DFT results

crystal, space group, functional, mean atomic volume at room temperature from a machine-learned force field with lattice vibrations [Å³/atom], lab value
Li3BiTe3, "R-3, no. 148", "a learned potential, at 300 K with vibrations, on a structure that the potential relaxed and DFT didn't", 28.94, -
Zr5NiSb3, "P63/mcm, no. 193", "a learned potential, at 300 K with vibrations, on a structure that the potential relaxed and DFT didn't", 20.35, -
CePdGe, "Pnma, no. 62", "a learned potential, at 300 K with vibrations, on a structure that the potential relaxed and DFT didn't", 20.82, -
Tm4PdCuHg2, "P4/mmm, no. 123", "a learned potential, at 300 K with vibrations, on a structure that the potential relaxed and DFT didn't", 22.16, -
LuRhPdGe2, I-4m2, "a learned potential, at 300 K with vibrations, on a structure that the potential relaxed and DFT didn't", 17.22, -
Mg2Ir4CuSiB2, "P4/mbm, no. 127", "a learned potential, at 300 K with vibrations, on a structure that the potential relaxed and DFT didn't", 12.39, -
Yb2Pb, "P63/mmc, no. 194", "a learned potential, at 300 K with vibrations, on a structure that the potential relaxed and DFT didn't", 29.92, Yb2Pb (Pnma): volume = 31.09 Å³/atom (diffraction)
Tl3BiTe3, "R3c, no. 161", "a learned potential, at 300 K with vibrations, on a structure that the potential relaxed and DFT didn't", 33.36, -
LaTc2BeSi2, "P4/mmm, no. 123", "a learned potential, at 300 K with vibrations, on a structure that the potential relaxed and DFT didn't", 16.64, -
Cu4SiAs2P6, "P-1, no. 2", "a learned potential, at 300 K with vibrations, on a structure that the potential relaxed and DFT didn't", 17.14, -
MgPd6SnB, P4/nmm, "a learned potential, at 300 K with vibrations, on a structure that the potential relaxed and DFT didn't", 14.70, -
MgIrGe, "Pnma, no. 62", "a learned potential, at 300 K with vibrations, on a structure that the potential relaxed and DFT didn't", 16.34, -